DFT results

## MoGeSi (Imm2), on the lattice of TiGeSi
PBEsol+DMFT results
electronic specific-heat coefficient γ: 2.817 mJ/(mol K²)

## TiLiTe2 (P-3m1)
PBEsol+DMFT results
electronic specific-heat coefficient γ: 17.628 mJ/(mol K²)

## NiPd4 (I4/mmm), uniaxially strained by +1% along [110]
PBEsol+DMFT results
electronic specific-heat coefficient γ: 43.420 mJ/(mol K²)

## Al2MoTi3 (P4/mmm)
PBEsol+DMFT results
electronic specific-heat coefficient γ: 9.738 mJ/(mol K²)

## CoMnB (Fmmm)
PBEsol+DMFT results
electronic specific-heat coefficient γ: 25.746 mJ/(mol K²)

## PdIrGe4 (P4/mmm)
PBEsol+DMFT results
electronic specific-heat coefficient γ: 4.434 mJ/(mol K²)

## Ru4YSi6 (I-42m), uniaxially strained by -4.5% along [110]
PBEsol+DMFT results
electronic specific-heat coefficient γ: 15.39 mJ/(mol K²)

## Ni4CaS2O6 (P-3m1)
PBEsol+DMFT results
electronic specific-heat coefficient γ: 95.38 mJ/(mol K²)

## orthorhombic VCaO3, under 2 GPa
PBEsol+DMFT results
electronic specific-heat coefficient γ: 9.530 mJ/(mol K²)
experiment: VCaO3 (Pnma): Sommerfeld coefficient 9.25 mJ/(mol K²) (below 20 K, by heat-pulse calorimetry, on a polycrystal)

## Co9InSn2 (P-3m1)
PBEsol+DMFT results
electronic specific-heat coefficient γ: 69.20 mJ/(mol K²)

## VTa5 (P4/mmm), uniaxially strained by -3% along [110]
PBEsol+DMFT results
electronic specific-heat coefficient γ: 23.358 mJ/(mol K²)

## Co2OS (Pmmn)
PBEsol+DMFT results
electronic specific-heat coefficient γ: 8.996 mJ/(mol K²)

## CrTiN (P4/nmm)
PBEsol+DMFT results
electronic specific-heat coefficient γ: 5.220 mJ/(mol K²)

## Ir6CrMo (P4/mmm), uniaxially strained by -3% along [100]
PBEsol+DMFT results
electronic specific-heat coefficient γ: 42.032 mJ/(mol K²)

## Au7Ni (I4/mmm)
PBEsol+DMFT results
electronic specific-heat coefficient γ: 13.616 mJ/(mol K²)

## B27 TiSi, under +4.5% shear between [001] and [010]
PBEsol+DMFT results
electronic specific-heat coefficient γ: 1.344 mJ/(mol K²)

## CoIr2Ti4 (R-3m)
PBEsol+DMFT results
electronic specific-heat coefficient γ: 21.651 mJ/(mol K²)

## Co5Si (P4/mmm)
PBEsol+DMFT results
electronic specific-heat coefficient γ: 90.90 mJ/(mol K²)

## Rh4Co (R-3m)
PBEsol+DMFT results
electronic specific-heat coefficient γ: 33.910 mJ/(mol K²)

## GaAl2Fe6B6 (C2/m)
PBEsol+DMFT results
electronic specific-heat coefficient γ: 79.08 mJ/(mol K²)

## HfTiSe2Te2 (Pm), +0.5% biaxial strain in the (100) plane
PBEsol+DMFT results
electronic specific-heat coefficient γ: 4.146 mJ/(mol K²)

## Cu3NiCo2 (P3m1)
PBEsol+DMFT results
electronic specific-heat coefficient γ: 88.14 mJ/(mol K²)

## gamma-Nb4N3, uniaxially strained by -0.75% along [110]
PBEsol+DMFT results
electronic specific-heat coefficient γ: 7.644 mJ/(mol K²)

## Os2CoGe (F-43m)
PBEsol+DMFT results
electronic specific-heat coefficient γ: 53.76 mJ/(mol K²)